DFT results

[r²SCAN] tetragonal Al4GaCo5 in P4/mmm, No. 123: Co–Al nearest-neighbor distance = 2.45 Å, Co–Ga nearest-neighbor distance = 2.46 Å
[HSE06] orthorhombic lithium sodium tetraborate in Fdd2, No. 43: electronic part of the relative permittivity (ε_el) = 2.46, refr. index = 1.57, Δn = 0.058, optical reflectivity at photon energies below E_g = 0.049, clamped-ion polarisability = 9.32 Å³ per formula unit
[r²SCAN] rhombohedral strontium titanate in R-3c, No. 167 (remark: has imaginary modes; without LO-TO splitting): highest optical phonon frequency at Γ = 836 cm-1 [lab value: SrTiO3 (cubic perovskite, Pm-3m): highest zone-centre phonon = 546 cm⁻¹ (earlier experimental reports)]
[r²SCAN+rVV10] a-In2O3–Ga2O3–MgO (62.8 mol% In2O3, 14.2 mol% Ga2O3, 23 mol% MgO) (remark: a learned potential made the glass): harmonic specific heat at 500 K = 0.464 J g⁻¹ K⁻¹, harmonic specific heat at 600 K = 0.477 J g⁻¹ K⁻¹
[r²SCAN with HSE06 band edges] B-tantalum pentoxide, Ar interstitial (Ar_{i}) (remark: further charges may be stable): zero-phonon energy for electron capture at a centre of charge +3 = 3.07 eV, PL band width W(300 K) for electron capture by the +3 state = 0.61 eV
[MVS] 2H-tungsten disulfide, under +1.2% shear between [11-20] and [1-100] (remark: doubtful): electron band mass = 0.55 mₑ
[r²SCAN] orthorhombic Sc2YSe3 in Immm, No. 71: number of electrons in occupied 4d states per Y atom = 2.3, number of electrons in occupied 3d states per Sc atom = 2.0, centre of gravity of the occupied Sc 3d states with respect to the Fermi energy = -3.10 eV, number of electrons in occupied 4p states per Se atom = 4.7, centre of gravity of the occupied Se 4p states with respect to the Fermi energy = -5.27 eV
[r²SCAN] TaVRh in P4mm: bare plasma frequency ω_pl = 4.14 eV, square root of the mean-square Fermi velocity = 3.90 ×10⁵ m/s, ρ_0λ product = 12.5 ×10⁻¹⁶ Ω m², plasma frequency along the direction where it is lowest = 2.05 eV, ω_p,max = 4.86 eV, ρ × λ (best axis) = 9.02 ×10⁻¹⁶ Ω m²
[r²SCAN] Mg5MnS6 in C2/m: electron effective mass m_e* at 3° from c = 1.5 mₑ, electron effective mass along [010] = 2.3 mₑ, effective electron mass at 3° to the a* axis = 4.0 mₑ
[MACE-MPA-0 (machine-learned potential)] monoclinic SnCdPb2S4 in P2/m, No. 10: volume per atom = 24.8 Å3/atom
[r²SCAN+rVV10] triclinic C12H12Cl4N2O2U in P-1, No. 2: mean Bader basin volume V_Bader of N = 13.3 Å3, mean Bader basin volume V_Bader of H = 5.2 Å3, mean Bader basin volume V_Bader of U = 16.1 Å3, mean Bader basin volume V_Bader of C = 10.4 Å3, mean Bader basin volume V_Bader of O = 16.5 Å3, mean Bader basin volume V_Bader of Cl = 34.4 Å3
[PBEsol] Hg5Se2Te3 in R3m, on the lattice of Cd5Se2Te3: calculated bandgap = 0.00 eV
[HISS] monoclinic CdClI in P21/m, No. 11, atomically thin sheet, 1L: surface EA = 3.08 eV
[PBE0] cubic Y2O3 in Ia-3, Zr on Y's site next to Zr on Y's site: (2+/0) charge transition level above the VBM = 5.22 eV, (0/-) charge transition level above the VBM = 5.82 eV, (-/2-) charge transition level above the VBM = 5.97 eV
[r²SCAN+rVV10] triclinic C7H5Cl2N3 in P-1, No. 2: Bader partial charge averaged over C sites = 0.46 e, Bader partial charge averaged over N sites = -1.29 e, Bader partial charge averaged over Cl sites = -0.20 e
[evGW0@r²SCAN] MgHg3Se4 in P-43m: calculated direct gap E_g,dir = 0.538 eV